According to DFT (r2SCAN), the (010) surface of MgZn2O3 (space group Cc) (ending in Zn2O2 over MgZnO2, from the bulk band edges) has a surface EA of 4.42 eV. According to DFT (r2SCAN), a (010)-oriented surface of Rb2Ag(SCN)3 (space group P21/c, monoclinic) (outermost layer Rb, subsurface N, from the bulk band edges) has a surface EA of 1.69 eV. In experiments on SrTiO3 (perovskite, Pm-3m), the surface electron affinity is 4.1 eV (single crystal). According to hybrid DFT (HSE06), a (001)-oriented surface of antiferrodistortive strontium titanate (outermost layer SrO, subsurface TiO2, from the bulk band edges) has a surface EA of 1.06 eV. According to HISS, a (100)-oriented surface of BeAg2SnS4 (space group I-4, tetragonal) (slab thickness = 14.1 Å) has a surface EA of 3.46 eV. At the DFT (r2SCAN) level, the (011) surface of Cu4P3Se4 (space group P-1) (ending in Se over Cu, from the bulk band edges) shows a surface EA of 3.85 eV. At the r2SCAN+rVV10 level, a two-dimensional structure of magnesium metagermanate (space group P21/m, monoclinic) (1-layer) shows a surface EA of 3.77 eV. According to vdW-DF-C09, a (11-20)-oriented surface of potassium hexafluoroosmate(V) (space group R-3, rhombohedral) (slab thickness = 7.5 Å) has a surface EA of 5.99 eV. At the DFT (r2SCAN) level, the (110) surface of Cu2FeSnSe4 (space group I-42m) (ending in Se over 2 Cu, from the bulk band edges) shows a surface EA of 5.14 eV. At the DFT (r2SCAN) level, a (11-20)-oriented surface of cesium dithionate (space group P63mc, hexagonal) (outermost layer O, subsurface CsSO, from the bulk band edges) shows a surface EA of 0.93 eV. At the hybrid DFT (HSE06) level, a (101)-oriented surface of MgGa2GeN4 (space group I-42m, tetragonal) (outermost layer half a layer of Mg, subsurface N, from the bulk band edges) shows a surface EA of 2.61 eV. At the r2SCAN+rVV10 level, a (101)-oriented surface of MgCdSn2P4 (space group I-4, tetragonal) (outermost layer half a layer of P, subsurface Mg, from the bulk band edges) shows a surface EA of 3.52 eV. At the hybrid DFT (HSE06) level, a (10-10)-oriented surface of barium platinate (space group P63mc, hexagonal) (outermost layer Ba, subsurface O, from the bulk band edges) shows a surface EA of 0.90 eV. At the hybrid DFT (HSE06) level, a (101)-oriented surface of Sr3Fe2O5 (space group Immm, orthorhombic) (outermost layer half a layer of Sr, subsurface Sr and O, from the bulk band edges) shows a surface EA of 0.20 eV. According to r2SCAN+rVV10, a (010)-oriented surface of BaSn2S5 (space group Pccn, orthorhombic) (outermost layer BaS, subsurface S, from the bulk band edges) has a surface EA of 2.91 eV. According to hybrid DFT (HSE06), the (110) surface of MgB7 (space group Imma) (ending in half a plane of Mg over 2 B, from the bulk band edges) has a surface EA of 3.39 eV. According to BLYP+D3(BJ), the (110) surface of Rb2MgCdF6 (space group Fm-3m) (9.0 Å film) has a surface EA of 3.74 eV. According to hybrid DFT (HSE06), a (10-10)-oriented surface of CdZnSe2 (space group P3m1, trigonal) (outermost layer ZnSe, subsurface CdSe, from the bulk band edges) has a surface EA of 4.53 eV. At the hybrid DFT (HSE06) level, a (1-10)-oriented surface of RbSbBrF3 (space group P-1, triclinic) (outermost layer F, subsurface Sb, from the bulk band edges) shows a surface EA of 1.97 eV. According to r2SCAN+rVV10, a (010)-oriented surface of SrCaZnAs2 (space group Cmc21, orthorhombic) (outermost layer Sr, subsurface As, from the bulk band edges) has a surface EA of 1.77 eV. At the r2SCAN+rVV10 level, a (101)-oriented surface of CuGaGeTe4 (space group I-4, tetragonal) (outermost layer Te, subsurface Cu, from the bulk band edges) shows a surface EA of 4.91 eV. At the hybrid DFT (HSE06) level, the (110) surface of Ag2Al2Te3S (space group C2) (ending in Te over Al, Te and Al, from the bulk band edges) shows a surface EA of 3.82 eV. At the hybrid DFT (HSE06) level, a (01-12)-oriented surface of V2Fe3Ge2 (space group R3m, rhombohedral) (outermost layer half a layer of Fe, subsurface 2 V, from the bulk band edges) shows a surface EA of 3.23 eV. According to hybrid DFT (HSE06), a (001)-oriented surface of CuAu-ordered InGaP2 (outermost layer half a layer of Ga, subsurface P, from the bulk band edges) has a surface EA of 3.57 eV. At the hybrid DFT (HSE06) level, a (10-11)-oriented surface of Sr2CaO3 (space group P-3m1, trigonal) (outermost layer half a layer of Sr, subsurface O and Ca, from the bulk band edges) shows a surface EA of -0.80 eV.